Crystal, Symmetry, Case, experiment, Method, Volume per atom [Å3/atom]
Ce2HoYN4, P2/m, -, -, DFT-r2SCAN, 15.4
Ga2SeS2, Cm, -, -, DFT-PBEsol, 24.5
MgPt4Zn3, I4/mmm, -1.2% biaxial strain in the (100) plane, -, SOGGA, 14.0
stannite-type Cu2ZnSnS4, -, -, "Cu2ZnSnS4 (I-4): volume = 20.02 Å³/atom (293 K, diffraction)", DFT-r2SCAN, 19.8